formula, symmetry, case, theory, result, experiment
MnInO3, P63cm, -, r²SCAN, volume per atom 11 Å³/atom, -
rhombohedral Ca3(PO4)2(10-11) surface, R-3m, "terminated by a half layer of Ca over Ca and O, from the bulk band edges", HSE06, surface ionisation energy 6.3 eV, -
tetragonal Cs2HgTe2, I4/mmm, -, r2SCAN+rVV10, calculated smallest direct gap 1.95 eV; calculated band-gap energy (incl. SOC) 1.62 eV, -
cubic SrPtO3, Pm-3m, -, r²SCAN, E_form -1.5 eV atom⁻¹, -
ScZr2Mn, I4/mmm, -, r²SCAN, Sc 3d PDOS at EF (states/eV/Sc atom) 0.69; Zr 4d PDOS at EF (states/eV/Zr atom) 1.13; Mn 3d PDOS at EF (states/eV/Mn atom) 0.35, -
tetragonal Hf2Ge, I4/mcm, uniaxial [110] strain of -3%, vdW-DF3-opt1, calculated E_gap 0.0 eV, "unstrained Hf2Ge (I4/mcm): band gap 0 eV (metallic, no gap)"
PdGe/Cd2SeTe (110), -, -, r²SCAN, interfacial energy σ 0.616 J m⁻², -
cubic V4Ga2C, Fd-3m, -, r²SCAN, V 3d PDOS at EF (states/eV/V atom) 0.56; Ga 4s PDOS at EF (states/eV/Ga atom) 0.004; Ga 4p PDOS at EF (states/eV/Ga atom) 0.063; C 2p PDOS at EF (states/eV/C atom) 0.053, -
tetragonal RbNdTa2O7, P4/mmm, mobile holes (h⁺), HSE06, thermopower S with 1e+18 carriers/cm³ at 300 K 678 μV/K; thermopower S with 1e+19 carriers/cm³ at 300 K 480 μV/K; thermopower S with 1e+20 carriers/cm³ at 300 K 282 μV/K; thermopower S with 1e+21 carriers/cm³ at 300 K 99 μV/K, -
orthorhombic Ba2Mg2B2TeO10, Cmce, -, r²SCAN, frequency ω of the strongest infrared-active mode 1193 cm⁻¹; integrated intensity of the strongest infrared absorption band 2740 km/mol; infrared intensity sum 11739 km/mol; highest polar LO phonon frequency 1405 cm⁻¹, -
orthorhombic GdNiSn, Pnma, -, r²SCAN, modulus of rigidity (G) 43.5 GPa; E 113 GPa; Poisson ratio 0.30; theoretical density 8.97 g/cm^3; K 92.0 GPa; universal anisotropy factor AU 0.48, -
rhombohedral ordered In1.5Al0.5O3, R-3, -, r²SCAN, binding energy Eb of the Frohlich hole polaron 351 meV; binding energy Eb of the Frohlich electron polaron 79 meV, -
orthorhombic K2CuCl3, Pnma, mobile holes (h⁺), HSE06 + SOC, maximum power factor per unit relaxation time (PF/τ) at 300 K 13 ×10¹⁰ W/(m K² s); maximum power factor per unit relaxation time (PF/τ) at 600 K 21 ×10¹⁰ W/(m K² s); maximum power factor per unit relaxation time (PF/τ) at 900 K 24 ×10¹⁰ W/(m K² s), -
MgNi2IrO6, R3, -, HSE06, size of the largest magnetic moment inside any nickel atomic sphere 1.63 μ_B; size of the largest magnetic moment inside any iridium atomic sphere 1.14 μ_B; size of the largest magnetic moment inside any oxygen atomic sphere 0.17 μ_B, -
tetragonal MnTe2O5, P4_2/nbc, -, r2SCAN + SOC, magnetocrystalline anisotropy constant 0.13 MJ/m³; magnetocrystalline anisotropy energy 0.099 meV per magnetic atom, -
orthorhombic LaBiAl2O6, Imm2, -, r²SCAN, ∂Eg/∂p -14.9 meV/GPa; calculated volume deformation potential of the band gap aV 2.46 eV; K 165 GPa, -